Crystal & Symmetry & System & Theory & Result & lab value \\
\hline
Ag$_{2}$HgCl$_{3}$I & P1 & - & r2SCAN & lowest zone-center optical phonon frequency (negative if imaginary) 18.24 cm-1; mean clamped-ion dielectric constant 3.891; zero-frequency electronic refractive index (directional average) 1.973 & - \\
nitrogen(IV) oxide (NO$_{2}$) & Im$\bar{3}$ & P = 4 GPa & rVV10 & lowest zone-center optical phonon frequency (negative if imaginary) 89.01 cm-1 & - \\
TaWMo4 & Cmmm & -3% biaxial strain in the (010) plane & EAM (force field) & lowest zone-center optical phonon frequency (negative if imaginary) 132.8 cm-1 & - \\
chalcopyrite magnesium silicon diphosphide & - & - & r2SCAN & lowest zone-center optical phonon frequency (negative if imaginary) 132.5 cm-1; mean clamped-ion dielectric constant 7.715; zero-frequency electronic refractive index (directional average) 2.778 & electronic permittivity 7.622 (single crystal, along c, ellipsometry) \\
In$_{4}$N$_{2}$PAs & P3m1 & - & PBEsol & lowest zone-center optical phonon frequency (negative if imaginary) 31.96 cm-1 & - \\
Hf$_{2}$ZrTi$_{3}$N$_{6}$ & C2/m & P = 12 GPa & PET-OMat-S (machine-learned potential) & lowest zone-center optical phonon frequency (negative if imaginary) 102.8 cm-1 & - \\
V$_{2}$Rh$_{3}$ & Immm & P = 12 GPa & r2SCAN & lowest zone-center optical phonon frequency (negative if imaginary) 100.1 cm-1 & - \\
2H-silver aluminium oxide & - & [0001] axis strained uniaxially by +3% & r2SCAN & lowest zone-center optical phonon frequency (negative if imaginary) 57.96 cm-1; mean clamped-ion dielectric constant 5.473; zero-frequency electronic refractive index (directional average) 2.340; refractive index difference n$_{e}$ − n$_{o}$ 0.011 & - \\